First-principles data

When Mn3In2Si (space group Cmmm) is calculated with HSEsol (remark: doubtful), the mean atomic volume is 18.2 A^3/atom.
We ran HISS on Ta6MoRh (space group Cmmm) and found that its mean atomic volume is 16.9 A^3/atom.
When La3Ag3Al2 (space group P21/m) is calculated with DFT-r2SCAN, the mean atomic volume is 25.2 A^3/atom.
We ran DFT-r2SCAN on valentinite (O$_{3}$Sb$_{2}$) and found that its mean atomic volume is 17.1 A^3/atom. Experiment gives it a volume of 16.50 Å³/atom (diffraction).
We ran DFT-r2SCAN on LiNa$_{3}$O$_{7}$P$_{2}$ (space group C222$_{1}$, #20) and found that its mean atomic volume is 11.7 A^3/atom.
When Y$_{4}$InGa$_{3}$Al$_{8}$ intermetallic (space group I4/mmm, #139) is calculated with DFT-r2SCAN, the mean atomic volume is 19.5 A^3/atom.
We ran DFT-PBEsol on TiTa2Nb6 (space group P-31m) and found that its mean atomic volume is 17.4 A^3/atom.
When Ba3Hg2P4 (space group C2/m) is calculated with r2SCAN+rVV10, the mean atomic volume is 27.4 A^3/atom.
When KBiMnCl6 (space group P-31c) is calculated with r2SCAN+U+rVV10, the mean atomic volume is 29.4 A^3/atom.
When VMnFe intermetallic (space group P4/nmm, #129) is calculated with DFT-PBEsol, the mean atomic volume is 11.3 A^3/atom.
When Zr$_{2}$ZnGa$_{5}$ intermetallic (space group Cmmm, #65) is calculated with HISS+SOC, the mean atomic volume is 17.1 A^3/atom.
When zinc vanadium oxide (Zn$_{3}$V$_{2}$O$_{8}$) (space group C2/c, #15) is calculated with DFT-r2SCAN, the mean atomic volume is 12.2 A^3/atom.
We ran BEEF-vdW on Ag$_{2}$AsGaHg$_{2}$Se$_{6}$ (space group Cm, #8) and found that its mean atomic volume is 28.5 A^3/atom.
We ran DFT-r2SCAN on sodium tin oxide (Na$_{4}$SnO$_{4}$) (space group P$\bar{1}$, #2) and found that its mean atomic volume is 14.8 A^3/atom. Experiment gives it a volume of 15.05 Å³/atom (293 K, diffraction).
We ran r2SCAN+rVV10 on NbRb$_{3}$SeTe$_{3}$ (space group R3m, #160) and found that its mean atomic volume is 40.3 A^3/atom.
We ran DFT-HSE06 on barium tantalum tin oxide (Ba$_{2}$TaSnO$_{6}$) (space group P4/mmm, #123) (under uniaxial strain of -1.5% in the [110] direction) and found that its mean atomic volume is 14.4 A^3/atom.
We ran DFT-PBEsol on NbWMoC3 (space group Amm2) and found that its mean atomic volume is 10.6 A^3/atom.
We ran DFT-r2SCAN on BGa$_{2}$Li$_{3}$S$_{4}$Te$_{2}$ (space group I$\bar{4}$2d, #122) and found that its mean atomic volume is 21.1 A^3/atom.
We ran mBEEF on TaVGe (space group P4/nmm) and found that its mean atomic volume is 14.8 A^3/atom.
We ran DFT-r2SCAN on Hf$_{2}$Au$_{2}$Zn$_{15}$ intermetallic (space group R$\bar{3}$m, #166) and found that its mean atomic volume is 14.9 A^3/atom.
We ran r2SCAN+D3(BJ) on CH$_{4}$P$_{2}$Te (space group P2$_{1}$2$_{1}$2, #18) (0.5 GPa) and found that its mean atomic volume is 16.4 A^3/atom.
When Ga2Al3P5 (space group R3m) (at 1 GPa) is calculated with DFT-r2SCAN, the mean atomic volume is 20.2 A^3/atom.
We ran r2SCAN+D3(BJ)-ATM on C$_{6}$H$_{4}$Br$_{2}$O$_{2}$S (space group Pc, #7) (+1% equibiaxial strain in (001)) and found that its mean atomic volume is 13.9 A^3/atom.
We ran DFT-r2SCAN on As$_{2}$CeHoO$_{2}$Zn$_{2}$ (space group P4mm, #99) and found that its mean atomic volume is 17.7 A^3/atom.
We ran r2SCAN+rVV10 on CN$_{2}$NbZr$_{2}$ (space group Imm2, #44) and found that its mean atomic volume is 11.8 A^3/atom.
We ran r2SCAN+rVV10 on cesium thallium antimonide (CsTl$_{4}$Sb$_{2}$) (space group Cmmm, #65) and found that its mean atomic volume is 34.8 A^3/atom.
We ran DFT-PBEsol on yttrium nickel aluminum germanide (YNiAl$_{4}$Ge$_{2}$) (space group R$\bar{3}$m, #166) and found that its mean atomic volume is 18.2 A^3/atom.
We ran DFT-HSE06 on Cs2KZrOF5 (space group I4mm) and found that its mean atomic volume is 20.6 A^3/atom.
We ran DFT-r2SCAN on CuAu4ZnAl2 (space group R-3m) and found that its mean atomic volume is 15.4 A^3/atom.
When Nb$_{10}$Co$_{2}$Pt$_{3}$ intermetallic (space group Pnnm, #58) is calculated with DFT-r2SCAN, the mean atomic volume is 16.4 A^3/atom.
When infinite-layer CaCuO$_{2}$ is calculated with MACE-MPA-0 (machine-learned potential), the mean atomic volume is 12.1 A^3/atom.
We ran DFT (LDA) on zinc thallium tin antimonide (ZnTl$_{2}$SnSb$_{4}$) (space group I$\bar{4}$2m, #121) and found that its mean atomic volume is 32.8 A^3/atom.